According to PET-OMat-S+D3(BJ) (machine-learned potential), Sc₅AlN₆ (space group P4/mmm) has a formation energy of -1.95 eV/atom.
At the r2SCAN level, K₃Nb₃Si₂O₁₃ (space group P6̄2c) shows an electron density of states mass of 2.8 m_e, an effective density of conduction states at 300 K of 1.2e+20 per cm³, a distance to the next conduction band of 0.15 eV, a hole mass of 4.2 m_e, a hole density of states mass of 12 m_e and an effective density of valence states at 300 K of 1e+21 per cm³.
According to r2SCAN+rVV10, La4SiAs2Se (space group P2/m) has an electrons per atom (filled shells, La 5d) of 2.0, an electrons per atom (filled shells, La 4f) of 0.2, a band centre from the Fermi level (filled shells, La 4f) of -1.53 eV, an electrons per atom (filled shells, Si 3p) of 3.1, a band centre from the Fermi level (filled shells, Si 3p) of -0.84 eV and an electrons per atom (filled shells, As 4s) of 1.5.
According to HSE06, MgZnTe₂ (space group P3m1) has an electronic permittivity of 6.08, a refractive index of 2.47, a birefringence of 0.018, a reflectance below the gap of 0.179 and an electronic polarisability of 18.5 Å³ per formula unit.
According to HSE06, PbAl₂Sb₂O₇ (space group R32) has a calculated band gap of 3.80 eV.
At the PBEsol level, a substitutional N impurity at the B site in Pt₃B₂ (space group R3̄c) (sublattice concentration 1/16) shows a density of states within about 0.4 eV of the Fermi level of 0.217 states/eV per atom.
At the r2SCAN level, Sr₃Al₂Ge₄ (100) (space group C2/m) (outermost layer SrGe, subsurface AlGe) shows a work function of 3.29 eV.
At the r2SCAN+rVV10 level, V₄S₉Br₄ (space group P4/nmm) shows a mean phonon frequency (V) of 268 cm-1, a mean phonon frequency (S) of 271 cm-1 and a mean phonon frequency (Br) of 118 cm-1.
At the r2SCAN level, Ti₆NiPd₅ (space group C2/m) shows a calculated band gap of 0.00 eV.
At the r2SCAN+rVV10 with HSE06 band edges level, a substitutional Ga impurity at the Ge site in Ge₂SeS (space group Pmc2₁) (Wyckoff position 2b at (0.5, 0.36, 0.25)) shows a zero phonon line (electron capture at charge 0) of 1.02 eV, a relaxation energy (electron capture at charge 0) of 0.45 eV, a mean phonon energy (electron capture at charge 0) of 22 meV, a lower bound on the Huang Rhys factor (electron capture at charge 0) of 21.1, a classical barrier to nonradiative capture (electron capture at charge 0) of 0.18 eV and an emission peak if radiative (electron capture at charge 0) of 0.57 eV.
At the HSE06+SOC level, the Al₀.₁₈₇₅Ga₀.₈₁₂₅As₀.₆₈₇₅P₀.₃₁₂₅/AlAs interface (substrate: GaAs(001)) shows an electron barrier from the first layer into the second of -0.192 eV, a hole barrier from the first layer into the second of 0.387 eV, a calculated first layer's gap of 1.776 eV and a calculated second layer's gap of 1.971 eV.
At the HSE06 level, nickel antimonate (space group P321) shows a calculated band gap of 1.80 eV. In experiments on NiSb2O6 (tetragonal trirutile, P42/mnm), the band gap is 3.2 eV (powder, nanostructure, UV-vis absorption).
At the r2SCAN level, Y₅Ni₂Zn (space group I4/mcm) shows a resistivity times mean free path along worst axis of 27.9 ×10⁻¹⁶ Ω m² and a spin polarisation of current of -5 %.
At the r2SCAN+rVV10 level, CaBiF6 (space group C2/m) shows an exfoliation energy of 18.4 meV/Å², an exfoliation energy of 70 meV/atom and a layer ionisation energy of 7.81 eV.
At the r2SCAN level, corundum-type indium oxide (space group R3̄c) shows an elastic constant (C11) of 299 GPa, an elastic constant (C12) of 158 GPa, an elastic constant (C13) of 119 GPa, an elastic constant (C33) of 226 GPa, an elastic constant (C44) of 66.4 GPa and an elastic constant (C14) of 8.3 GPa.
According to r2SCAN, ZrPdGa₂ (space group Cmcm) has a reflectance (450 nm) of 51 %, a reflectance (550 nm) of 51 %, a reflectance (633 nm) of 52 % and a reflectance (650 nm) of 53 %.
According to r2SCAN, Th₂Si (space group I4/m) has a net magnetic moment of 0.00 μB/atom.
At the LDA level, HfZrIr₂Co₂In₂ (space group P4̄m2) ((001)-plane biaxial strain: -2.4%) shows a calculated band gap of 0.00 eV.
According to r2SCAN, CaSn₅ (space group P6/mmm) has a plasma frequency of 6.89 eV, a rms Fermi velocity of 11.1 ×10⁵ m/s, a resistivity times mean free path of 12.1 ×10⁻¹⁶ Ω m², a lowest plasma frequency of 5.30 eV, a highest plasma frequency of 7.56 eV and a resistivity times mean free path along best axis of 10.4 ×10⁻¹⁶ Ω m².
At the r2SCAN level, RuPtAg (space group P4/nmm) shows a shear modulus of 88.4 GPa, a Young's modulus of 232 GPa, a Poisson ratio of 0.31, a density of 14.7 g/cm³, a hydrostatic bulk modulus of 201 GPa and a universal anisotropy index of 0.63.
According to r2SCAN, Mo₅B₂As (space group I4/mcm) has a resistivity times mean free path along worst axis of 10.1 ×10⁻¹⁶ Ω m².
At the r2SCAN level, Y₂Cu₂Sn₃ (space group Cmcm) shows a reflectance (450 nm) of 53 %, a reflectance (550 nm) of 53 %, a reflectance (633 nm) of 54 % and a reflectance (650 nm) of 54 %.
According to HSE06, a substitutional N impurity at the Te site in CuGaTeSe (space group Cc) has a transition level above valence band (0/-1) of 0.04 eV and a transition level below conduction band (0/-1) of 1.32 eV.
At the r2SCAN level, Cu₂CoGa (space group P4/mmm) shows a colour CIELAB (L*) of 79, a colour CIELAB (a*) of -2, a colour CIELAB (b*) of 0.00 and a colour CIELAB (C*) of 2.